Calculated properties

HSE06 run on monoclinic AuAgS2 (C2/m, #12) finished: calculated band-gap energy = 0.64 eV
HSE06 run on hexagonal Al3Rh (P63/mmc, #194), (11-20) slab, film thickness 6.4 Å finished: calculated band-gap energy = 0.00 eV
G₀W₀@r²SCAN, plus r²SCAN's shift by spin-orbit coupling run on rhombohedral indium(III) hydroxide (R-3, #148), r²SCAN-relaxed geometry finished: calculated band-gap energy = 5.64 eV; vs experimental value: In(OH)3 (cubic, Im-3): band gap 4.99 eV (powder, UV-vis diffuse reflectance)
HSE06 run on Li3In(PO4)2 (C2/m) finished: calculated band-gap energy = 5.59 eV
HSE06 run on tetragonal Pd9MnTa2 (I4/mmm, #139), uniaxial strain ε = +1.2% along [100] (remark: not the ground state) finished: calculated band-gap energy = 0.00 eV
AM05 run on monoclinic SnIn4 (C2/m, #12), (001)-plane biaxial strain: +0.75% finished: calculated band-gap energy = 0.00 eV
ωB97X run on rhombohedral ditin trioxide (R-3, #148), (0001)-plane biaxial strain: +1.2% finished: calculated band-gap energy = 7.41 eV
HSE06 run on monoclinic BaRb2As2O6 (C2/m, #12) finished: calculated band-gap energy = 5.24 eV